DFT results

| Crystal | Space group | Case | Theory | Result | expt. |
|---|---|---|---|---|---|
| barium manganese fluoride | Cmc2_1 | - | r2SCAN+U+rVV10 | density ρ 4.76 g cm⁻³; energy relative to competing phases 0 meV per atom | density 4.634 g/cm³ (X-ray density) |
| lanthanum manganese silicide LaMn2Si2 | I4/mmm | - | r2SCAN | density ρ 5.48 g cm⁻³; energy relative to competing phases -80 meV per atom; cohesive energy (E_coh) 4.58 eV atom⁻¹; density of states at the Fermi energy 0.58 per eV per atom | - |
| beta-NaFeO2-type zinc germanium nitride | - | - | r2SCAN | density ρ 6.07 g cm⁻³; energy relative to competing phases -229 meV per atom; cohesive energy (E_coh) 4.07 eV atom⁻¹ | - |
| K2CoI2Br2 | P-4 | - | r2SCAN+U | density ρ 2.95 g cm⁻³; energy relative to competing phases 20 meV per atom | - |
| vanadium manganese ruthenium germanide VMnRuGe | F-43m | - | r2SCAN | density ρ 9.27 g cm⁻³; cohesive energy (E_coh) 4.81 eV atom⁻¹; density of states at the Fermi energy 0.14 per eV per atom | - |
| hafnium nickel phosphide Hf4NiP | P4/mcc | - | r2SCAN | density ρ 12.49 g cm⁻³; energy relative to competing phases 64 meV per atom; cohesive energy (E_coh) 6.26 eV atom⁻¹; density of states at the Fermi energy 0.75 per eV per atom | - |
| dysprosium manganese carbide DyMnC2 | Amm2 | - | r2SCAN | density ρ 7.92 g cm⁻³; energy relative to competing phases -16 meV per atom; density of states at the Fermi energy 0.30 per eV per atom | - |
| Ni6As | R-3 | - | PBE | density ρ 9.02 g cm⁻³; cohesive energy (E_coh) 4.58 eV atom⁻¹; density of states at the Fermi energy 1.55 per eV per atom | - |
| 3R-gallium selenide | - | - | vdW-DF-cx | density ρ 5.04 g cm⁻³; energy relative to competing phases -66 meV per atom | GaSe (hexagonal, P63/mmc): density 5.03 g/cm³ |
| Rb2MgSiSe4 | C2 | - | r2SCAN+rVV10 | density ρ 3.59 g cm⁻³; energy relative to competing phases 10 meV per atom; cohesive energy (E_coh) 3.60 eV atom⁻¹ | - |
| LuCu2InO4 | P-3m1 | - | r2SCAN | density ρ 7.09 g cm⁻³; energy relative to competing phases 31 meV per atom; cohesive energy (E_coh) 5.18 eV atom⁻¹ | - |
| sodium lanthanum iron chloride Na2La2Fe2Cl3 | P-3m1 | - | PBE | density ρ 4.27 g cm⁻³; energy relative to competing phases 0 meV per atom; cohesive energy (E_coh) 3.96 eV atom⁻¹; density of states at the Fermi energy 0.30 per eV per atom | - |
| Be3SeBr4 | I2_12_12_1 | - | PBE | density ρ 3.27 g cm⁻³; energy relative to competing phases 32 meV per atom; cohesive energy (E_coh) 3.37 eV atom⁻¹ | - |
| fluorite-type CoSi2 | Fm-3m | +0.75% uniaxial strain along [001] | PBEsol | density ρ 5.091 g cm⁻³; mean distance to the closest neighbouring atom 2.302 Å; shortest Si nearest-neighbour distance 2.302 Å; maximum distance from Si to its first-shell neighbors 2.302 Å; average transverse strain -0.282 % | unstrained CoSi2 (CaF2 type, Fm-3m): density 4.92 g/cm³ |
| Pd-Ga compound Pd3Ga | Pnma | - | PBE | density ρ 10.62 g cm⁻³; energy relative to competing phases 11 meV per atom; cohesive energy (E_coh) 3.92 eV atom⁻¹; density of states at the Fermi energy 0.53 per eV per atom | - |
| WMoSe2S2 | P-6m2 | - | r2SCAN+rVV10 | density ρ 7.19 g cm⁻³; energy relative to competing phases 13 meV per atom; cohesive energy (E_coh) 5.15 eV atom⁻¹ | - |
| TaNbTe | P4/nmm | - | PBE | density ρ 9.85 g cm⁻³; energy relative to competing phases -3 meV per atom; cohesive energy (E_coh) 6.13 eV atom⁻¹; density of states at the Fermi energy 1.05 per eV per atom | - |
| lithium chromium oxide | P6_3mc | - | r2SCAN+rVV10 | density ρ 4.35 g cm⁻³; energy relative to competing phases 35 meV per atom; cohesive energy (E_coh) 5.20 eV atom⁻¹ | - |
| lithium manganese gallium oxide Li3Mn2Ga3O8 | Pm | - | r2SCAN+U | density ρ 4.31 g cm⁻³; energy relative to competing phases 43 meV per atom | - |
| Tm2ZnGa3 | P3m1 | - | r2SCAN | density ρ 8.86 g cm⁻³; energy relative to competing phases 21 meV per atom; density of states at the Fermi energy 0.46 per eV per atom | - |
| Pt-Hg-Tl compound Pt3HgTl2 | P6/mmm | - | r2SCAN | density ρ 15.35 g cm⁻³; energy relative to competing phases 20 meV per atom; cohesive energy (E_coh) 3.75 eV atom⁻¹; density of states at the Fermi energy 0.40 per eV per atom | - |
| cadmium manganese oxide CdMnO2 | R-3m | - | r2SCAN+U | density ρ 6.90 g cm⁻³ | - |
| potassium sodium gold oxide KNaAu2O4 | Amm2 | - | r2SCAN+rVV10 | density ρ 7.49 g cm⁻³; energy relative to competing phases 29 meV per atom; cohesive energy (E_coh) 3.54 eV atom⁻¹ | - |
| Li2WO4 | R-3 | - | r2SCAN | density ρ 4.60 g cm⁻³; energy relative to competing phases -33 meV per atom; cohesive energy (E_coh) 5.63 eV atom⁻¹ | - |
| NaTcO4 | Fd-3m | - | r2SCAN | density ρ 3.10 g cm⁻³; cohesive energy (E_coh) 4.84 eV atom⁻¹ | - |
| strontium nickel platinum oxide Sr2NiPtO6 | C2/m | - | r2SCAN+U | density ρ 7.13 g cm⁻³; energy relative to competing phases 42 meV per atom; density of states at the Fermi energy 0.51 per eV per atom | - |
| K8OBr6 | Fm-3m | - | r2SCAN | density ρ 2.41 g cm⁻³; energy relative to competing phases 11 meV per atom; cohesive energy (E_coh) 2.99 eV atom⁻¹ | - |
| KLiBe2F6 | P3 | - | r2SCAN+rVV10 | density ρ 1.80 g cm⁻³; cohesive energy (E_coh) 4.91 eV atom⁻¹ | - |
| calcium cobalt manganese oxide CaCo2MnO6 | P-6c2 | - | r2SCAN | density ρ 4.55 g cm⁻³; energy relative to competing phases 10 meV per atom; cohesive energy (E_coh) 5.18 eV atom⁻¹ | - |
| CaSeO4 | I41/a | - | PBEsol | density ρ 4.107 g cm⁻³; mean distance to the closest neighbouring atom 1.794 Å; lattice constant a 5.054 Å; lattice constant c 11.59 Å; average Se-site bond length (4 nearest neighbors) 1.668 Å | density 3.93 g/cm³ (tetragonal), a = 5.048, c = 11.664 Å (synchrotron X-ray powder diffraction) |
| Li10Ge5IrO18 | C2 | - | r2SCAN | density ρ 4.88 g cm⁻³; cohesive energy (E_coh) 4.65 eV atom⁻¹; density of states at the Fermi energy 0.199 per eV per atom | - |
| cadmium iron fluoride CdFeF4 | I4_1/amd | - | r2SCAN | density ρ 5.69 g cm⁻³; energy relative to competing phases 59 meV per atom; cohesive energy (E_coh) 3.91 eV atom⁻¹ | - |